Q: What does OFR2 give for FeCo3B4 (space group Pm) (-1.5% uniaxial strain along [010])?
A: The DOS within ~0.2 eV of E$_{F}$ is 0.432 states/eV per atom, the spin polarisation of the electronic states near the Fermi level is -42.22 % and the largest on-site spin moment is 1.107 μB.

Q: What does r²SCAN+U give for TbNi(SO4)(OH)3 (space group Pnma)?
A: The EFG tensor eigenvalue V$_{zz}$ for Ni is 5.74 ×10²¹ V/m², the EFG asymmetry (Ni) is 0.53, the absolute value of eQV_zz/h at the nickel nucleus is 22.5 MHz, the max. NQR freq. (Ni) is 11.8 MHz, the EFG tensor eigenvalue V$_{zz}$ for S is -1.02 ×10²¹ V/m² and the EFG asymmetry (S) is 0.37.

Task: estimate the Boltzmann equation in the hybrid HSE06 result for monoclinic Cs$_{3}$In$_{2}$As$_{3}$ (space group C2/m) (temperature: 300).
Answer: average lattice thermal conductivity at 300 K from the Boltzmann transport equation (HSE06) 0.27 W/(m·K), HSE06 Boltzmann-transport lattice thermal conductivity κ$_{l}$ along the poorest-conducting direction at 300 K 0.15 W/(m·K), κ$_{L}$,max/κ$_{L}$,min at 300 K (HSE06, BTE) 3.02, avg. phonon linewidth/frequency (300 K, BTE, HSE06) 7.20 % and coherence fraction κ$_{C}$/κ$_{L}$ at 300 K (HSE06, BTE) 34.00 %

Task: estimate the DFT (r2SCAN) result for HfNb2AlC2 (space group P63/mmc).
Answer: number of 5d electrons per hafnium atom in filled states 2.9, number of 4d electrons per niobium atom in filled states 4.1, centre of gravity of the occupied Nb 4d states with respect to the Fermi energy -3.01 eV, number of 3p electrons per aluminum atom in filled states 2.1, centre of gravity of the occupied Al 3p states with respect to the Fermi energy -2.79 eV and number of 2p electrons per carbon atom in filled states 3.2

Task: estimate the DFT (r2SCAN) result for the gallium nitride (0001)/tungsten diphosphide interface.
Answer: interface energy E$_{int}$ 1.86 J/m²

Task: estimate the r²SCAN+rVV10 result for triclinic C$_{22}$H$_{22}$N$_{6}$O$_{4}$ (space group P-1).
Answer: DOS effective mass m$_{d}$* of the conduction band 7.3 mₑ, N$_{C}$ (300 K) 5e+20 cm^-3, splitting between the lowest and second-lowest conduction bands 0.01 eV, hole mass 17 mₑ, valence band DOS mass 12 mₑ and effective density of states for holes at T = 300 K 1.1e+21 cm^-3

Task: estimate the MACE-MPA-0+D3(BJ) (machine-learned potential) result for chalcopyrite AgGaS2 (space group I-42d) (+1% uniaxial strain along [100]).
Answer: strain energy per atom 0.183 meV atom⁻¹ and applied uniaxial stress (σ > 0 for tension) 0.279 GPa

Task: estimate the r²SCAN+U result for SrCoAs2O7 (space group P21/c).
Answer: volume 13.8 Å³ per atom
In experiments on it, the volume is 13.77 Å³/atom (297 K, diffraction).

Q: What does BEEF-vdW give for 1T-NbSe2 (space group P-3m1) (+5.4% shear strain between [11-20] and [0001])?
A: The lowest optical phonon frequency at Γ (imaginary shown as negative) is 140.8 1/cm.

Task: estimate the DFT (r2SCAN) result for Ag2Mn2GeS6 (space group C2/m).
Answer: elastic modulus c$_{44}$ 10.3 GPa, elastic modulus c$_{55}$ 18.5 GPa, elastic modulus c$_{66}$ 37.0 GPa, elastic modulus c$_{15}$ -10.3 GPa, elastic modulus c$_{25}$ 0.5 GPa and elastic modulus c$_{35}$ -29.5 GPa

Q: What does DFT (r2SCAN) give for tetragonal Mg$_{4}$InGa$_{3}$ (space group P4/mmm)?
A: The ω$_{p}$ is 8.61 eV, the RMS Fermi velocity is 12.9 ×10⁵ m/s, the resistivity–mean free path product (ρλ) is 9.19 ×10⁻¹⁶ Ω m², the ħω_p,min is 8.40 eV, the largest principal plasma frequency is 8.71 eV and the product of bulk resistivity and mean free path (ρ$_{0λ}$) along the optimal axis is 9.04 ×10⁻¹⁶ Ω m².

Q: What does r²SCAN+rVV10 give for amorphous Al$_{26.8}$B$_{13.2}$O$_{60}$ (remark: a learned potential made the glass)?
A: The gravimetric density is 2.816 g/cm^3, the modulus of elasticity is 116.621 GPa, the mean cation coordination number is 4.096, the average bond distance is 1.704 Å and the energy of formation is -2.983 eV per atom.